DFT results

antiperovskite Sc3InN
functional: PBEsol, harmonic, at constant volume
harmonic lattice specific heat at 298 K computed with the PBEsol functional: 108.5 J/(mol K)

BaGaSiH [Cm]
functional: GGA-PBEsol
coefficient of linear expansion at room temperature averaged over the three principal axes: 12.29 ppm/°C
heat-capacity-weighted average of the mode Grüneisen parameters at room temperature: 1.179
C_p at room temperature: 76.36 J/(mol K)
S at 298.15 K: 107.04 J/(mol K)

PtSiSb [P2_1/c], element: Sb
functional: a learned potential, harmonic, on a structure that the potential relaxed and DFT didn't
MLIP ratio of the top to the bottom of the first phonon gap (1 if gapless): 1.26
E_ZP (ML potential): 38.4 meV per atom
vibrational contribution to the entropy at T = 298 K (ML potential): 89.4 J/(mol K)
average vibrational frequency of Sb from a machine-learning potential: 154 cm-1
√⟨u²⟩ per Cartesian direction for Sb at T = 298 K (machine-learned force field): 0.065 Å

CsCdBr3 (cesium cadmium tribromide) [Pnma]
functional: a learned potential, harmonic, on a structure that the potential relaxed and DFT didn't
MLIP ratio of the top to the bottom of the first phonon gap (1 if gapless): 1.06
E_ZP (ML potential): 16.5 meV per atom
vibrational contribution to the entropy at T = 298 K (ML potential): 246.5 J/(mol K)

Sc2FeRh4SiB2 [P4/mbm]
functional: PBEsol, quasi-harmonic to first order, at constant pressure, with the electrons' part, if any
constant-pressure heat capacity at room temperature calculated with PBEsol: 217 J/(mol K)

SrCaTe2 [P4/mmm]
functional: DFT-LDA
coefficient of linear expansion at room temperature averaged over the three principal axes: 14.67 ppm/°C
heat-capacity-weighted average of the mode Grüneisen parameters at room temperature: 1.478
C_p at room temperature: 99.00 J/(mol K)
S at 298.15 K: 170.32 J/(mol K)

ThOF2 (thorium oxide difluoride) [I4_1/amd]
functional: r²SCAN+rVV10, harmonic
upper edge divided by lower edge of the lowest-frequency gap in the r2SCAN phonon spectrum (set to 1 without a gap): 1
phonon zero-point energy computed with the r2SCAN functional: 50.7 meV per atom
vib. entropy (298 K, r2SCAN): 98.8 J/(mol K)

KAuF4 [I4/mcm]
functional: GGA-PBEsol
lowest zone-centre optic mode frequency (negative when imaginary): 49.94 cm-1
coefficient of linear expansion at room temperature averaged over the three principal axes: 35.94 ppm/°C
heat-capacity-weighted average of the mode Grüneisen parameters at room temperature: 1.235
C_p at room temperature: 134.28 J/(mol K)
S at 298.15 K: 192.48 J/(mol K)

Ti4CrSi3 [I4/mcm], double counting: fixed, kelvin: 600
functional: PBEsol+DMFT at 600 K with a fixed double counting
DMFT magnetic-ion character of the band-edge states (lesser of the two edge values, 0 if there is no gap or a broad band defines it): 0.0 %
electronic heat capacity coefficient by DMFT: 14.4 mJ/(mol K²)

Ca2As [I4/mmm]
functional: PET-OMAD-S (machine-learned potential)
lowest zone-centre optic mode frequency (negative when imaginary): 90.59 cm-1
coefficient of linear expansion at room temperature averaged over the three principal axes: 22.37 ppm/°C
linear thermal expansion coefficient perpendicular to the c axis at room temperature: 29.66 ppm/°C
CTE ∥ c at room temperature: 7.779 ppm/°C
heat-capacity-weighted average of the mode Grüneisen parameters at room temperature: 1.803
C_p at room temperature: 74.34 J/(mol K)

CsGa2OF5 [I4_1md], temperature: 300
functional: self-consistent phonons (a learned potential corrected by r²SCAN, on DFT's structure as the potential relaxed it when warm)
vibrational free energy F_vib at room temperature (SCPH, r²SCAN-corrected ML potential): 13.7 meV per atom
vibrational entropy at room temperature from SCPH with an r2SCAN-corrected machine-learning potential: 226.8 J/(mol K)
onset temperature of phonon stability (SCPH, ML potential corrected to r²SCAN): 0.0 K

WAlB [Cmcm]
functional: GGA-PBEsol
lowest zone-centre optic mode frequency (negative when imaginary): 132.7 cm-1
coefficient of linear expansion at room temperature averaged over the three principal axes: 6.558 ppm/°C
heat-capacity-weighted average of the mode Grüneisen parameters at room temperature: 1.675
C_p at room temperature: 58.86 J/(mol K)
S at 298.15 K: 57.90 J/(mol K)

clausthalite (lead monoselenide) (PbSe)
functional: PET-OMAD-S (machine-learned potential)
coefficient of linear expansion at room temperature averaged over the three principal axes: 22.02 ppm/°C
heat-capacity-weighted average of the mode Grüneisen parameters at room temperature: 2.195
C_p at room temperature: 51.36 J/(mol K)
S at 298.15 K: 105.32 J/(mol K)
measured: linear thermal expansion coefficient 19.4 10⁻⁶/K (298 K), Grüneisen parameter 1.65 (NaCl type), heat capacity 50 J/(mol K) (rock salt, ceramic, 295 K, PPMS calorimetry), standard entropy 102.5 J/(mol K) (298.15 K, evaluated compilation)

Mg2Ga [P-62c]
functional: PET-MAD corrected by r²SCAN, by thermodynamic integration
enthalpy of fusion from a DFT-corrected potential: 29.4 kJ/mol
volume change on fusion from a machine-learning potential with DFT corrections: 5.7 %
T_m: 786 K
measured: melting point 441 °C (incongruent)

ReRuOs2 [Pmm2], element: Ru
functional: PBEsol, harmonic, at constant volume
harmonic lattice specific heat at 298 K computed with the PBEsol functional: 93.6 J/(mol K)

Ra2Pt [Fm-3m]
functional: PBEsol, harmonic, at constant volume
harmonic lattice specific heat at 298 K computed with the PBEsol functional: 74.4 J/(mol K)

Li3Ca4IrN4 [Pmmm]
functional: a learned potential, harmonic, at constant volume, on a structure that the potential relaxed and DFT didn't
harmonic heat capacity at 298 K by a learned potential: 239 J/(mol K)

GeSi3 [P3m1]
functional: GGA-PBEsol
lowest zone-centre optic mode frequency (negative when imaginary): 82.73 cm-1
coefficient of linear expansion at room temperature averaged over the three principal axes: 2.900 ppm/°C
linear thermal expansion coefficient perpendicular to the c axis at room temperature: 2.743 ppm/°C
CTE ∥ c at room temperature: 3.213 ppm/°C
heat-capacity-weighted average of the mode Grüneisen parameters at room temperature: 0.455
C_p at room temperature: 83.24 J/(mol K)

ZnHg3Te4 [P-43m]
functional: GGA-PBEsol
heat-capacity-weighted average of the mode Grüneisen parameters at room temperature: 0.678
C_p at room temperature: 195.84 J/(mol K)
S at 298.15 K: 400.72 J/(mol K)

MoCoB4 [P-6m2]
functional: a learned potential, quasi-harmonic to first order, at constant pressure, on a structure that the potential relaxed and DFT didn't
molar heat capacity C_p at room temperature using a machine-learning force field: 99.0 J/(mol K)

thortveitite-type indium pyrosilicate (In2Si2O7)
functional: PBEsol, harmonic, at constant volume
harmonic lattice specific heat at 298 K computed with the PBEsol functional: 189 J/(mol K)

chalcopyrite silver gallium ditelluride (AgGaTe2)
functional: GGA-PBEsol
lowest zone-centre optic mode frequency (negative when imaginary): 31.62 cm-1
coefficient of linear expansion at room temperature averaged over the three principal axes: 6.672 ppm/°C
heat-capacity-weighted average of the mode Grüneisen parameters at room temperature: 0.732
C_p at room temperature: 97.00 J/(mol K)
S at 298.15 K: 177.36 J/(mol K)
measured: linear thermal expansion coefficient 4.2 10⁻⁶/K, standard entropy 186.8 J/(mol K) (298 K, EMF)

AlHSe [P21/m]
functional: PET-MAD, harmonic, on a structure that the potential relaxed and DFT didn't
MLIP ratio of the top to the bottom of the first phonon gap (1 if gapless): 1.34
E_ZP (ML potential): 96.5 meV per atom
vibrational contribution to the entropy at T = 298 K (ML potential): 61.2 J/(mol K)

CaIrSi3 [I4mm]
functional: PET-OMat, quasi-harmonic to first order, at constant pressure (on a structure that the potential relaxed and DFT didn't)
molar heat capacity C_p at room temperature using a machine-learning force field: 114.0 J/(mol K)

SnSi3 [R3m]
functional: PET-OMAD-S (machine-learned potential)
S at 298.15 K: 105.08 J/(mol K)

anti-NiAs-type niobium(III) nitride (NbN)
functional: PET-OMAD-S (machine-learned potential)
lowest zone-centre optic mode frequency (negative when imaginary): 184.9 cm-1
coefficient of linear expansion at room temperature averaged over the three principal axes: 5.780 ppm/°C
linear thermal expansion coefficient perpendicular to the c axis at room temperature: 8.778 ppm/°C
CTE ∥ c at room temperature: -0.217 ppm/°C
heat-capacity-weighted average of the mode Grüneisen parameters at room temperature: 1.717
C_p at room temperature: 37.72 J/(mol K)
measured: NbN (cubic, Fm-3m): linear thermal expansion coefficient 10.1 10⁻⁶/K (293 to 1273 K); NbN (phase not stated): linear thermal expansion coefficient 10.1 10⁻⁶/K (293 to 543 K), heat capacity 38.99 J/(mol K) (298.15 K)

SrGa4 [Fmmm]
functional: PET-OMAD-S (machine-learned potential)
coefficient of linear expansion at room temperature averaged over the three principal axes: 25.10 ppm/°C
heat-capacity-weighted average of the mode Grüneisen parameters at room temperature: 1.992
C_p at room temperature: 126.00 J/(mol K)
S at 298.15 K: 202.30 J/(mol K)

Zr5Pb3Ge [P63/mcm]
functional: PBEsol, quasi-harmonic to first order, at constant pressure, with the electrons' part, if any
constant-pressure heat capacity at room temperature calculated with PBEsol: 222.3 J/(mol K)

rock-salt potassium fluoride (KF), P = 5 GPa
functional: GGA-PBEsol
coefficient of linear expansion at room temperature averaged over the three principal axes: 17.22 ppm/°C
heat-capacity-weighted average of the mode Grüneisen parameters at room temperature: 1.292
C_p at room temperature: 47.00 J/(mol K)
S at 298.15 K: 59.00 J/(mol K)
measured: KF (Fm-3m) at ambient pressure: Grüneisen parameter 1.45 (298 K, thermal expansion), heat capacity 49.04 J/(mol K) (298 K), standard entropy 66.57 J/(mol K) (298 K); KF (cubic, Fm-3m) at ambient pressure: linear thermal expansion coefficient 31.4 10⁻⁶/K

NaI [Fm-3m]
functional: DFT-LDA
coefficient of linear expansion at room temperature averaged over the three principal axes: 36.38 ppm/°C
heat-capacity-weighted average of the mode Grüneisen parameters at room temperature: 1.732
C_p at room temperature: 51.56 J/(mol K)
S at 298.15 K: 93.98 J/(mol K)
measured: linear thermal expansion coefficient 45 10⁻⁶/K (295 K, compiled room-temperature measurements), Grüneisen parameter 1.71 (283 K), heat capacity 52.1 J/(mol K) (298 K), standard entropy 98.5 J/(mol K) (298 K)

Ti2RuMo [P4/mmm]
functional: PET-OMAD-S (machine-learned potential)
lowest zone-centre optic mode frequency (negative when imaginary): 145.8 cm-1
coefficient of linear expansion at room temperature averaged over the three principal axes: 7.872 ppm/°C
heat-capacity-weighted average of the mode Grüneisen parameters at room temperature: 1.672
C_p at room temperature: 93.24 J/(mol K)
S at 298.15 K: 113.92 J/(mol K)

ThNi2Zn3 [P6/mmm], element: Zn
functional: PBEsol, harmonic
PBEsol first phonon gap edge ratio (upper/lower, 1 if gapless): 1
E_ZPE from PBEsol phonons: 26.6 meV per atom
S_vib (298 K, PBEsol): 219.6 J/(mol K)
harmonic lattice specific heat at 298 K computed with the PBEsol functional: 143.4 J/(mol K)
average Zn vibrational frequency (PBEsol): 160 cm-1
one-dimensional root mean square displacement of zinc atoms at 298 K (PBEsol): 0.082 Å